Computed values

| Compound | lab value | Functional | Mean atomic volume [A^3/atom] |
|---|---|---|---|
| Ruddlesden-Popper barium orthostannate | volume = 16.17 Å³/atom (diffraction) | r2SCAN+rVV10 | 16.3 |